PET-OMat-S (machine-learned potential) predicts that O₆SbSrV (space group P-1) (ordering with P-1 symmetry, 33% of pairs unlike) has a mean atomic volume of 14.6 Å3/atom.
DFT (PBEsol) predicts that Cl₃Cs₂F₂Zn (space group Amm2) (uniaxial strain ε = +1% along [010]) has a mean atomic volume of 26.3 Å3/atom.
In experiments on AlBO3 (R-3c), the volume is 7.91 Å³/atom (diffraction). DFT (r2SCAN) predicts that calcite-type AlBO3 (space group R-3c) has a mean atomic volume of 7.9 Å3/atom.
DFT (r2SCAN) gives Al₂F₁₂LiNa₅ (space group R-3) a mean atomic volume of 11.2 Å3/atom.
DFT (PBEsol) predicts that Ir₄ScTi₂V₂Y (space group C222) has a mean atomic volume of 17.8 Å3/atom.
PBEsol+D3(BJ) gives ClCs₂I₃Mg (space group Immm) a mean atomic volume of 37.9 Å3/atom.
DFT (r2SCAN) gives TaVN2 (space group P-6) a mean atomic volume of 10.5 Å3/atom.
DFT (r2SCAN) predicts that CrNdS₃ (space group Pnma) has a mean atomic volume of 19.2 Å3/atom.
TM gives Hf₂N₄Zr₃ (space group P-3m1) (pressure: 6 GPa) a mean atomic volume of 12.8 Å3/atom.
r2SCAN+U gives B₂MnO₆Tl (space group P-1) a mean atomic volume of 10.3 Å3/atom.
DFT (r2SCAN) gives CaGa₂Rh₃ (space group P6/mmm) a mean atomic volume of 17.1 Å3/atom.
DFT (r2SCAN) predicts that SnW2O8 (space group P2/c) has a mean atomic volume of 12.3 Å3/atom.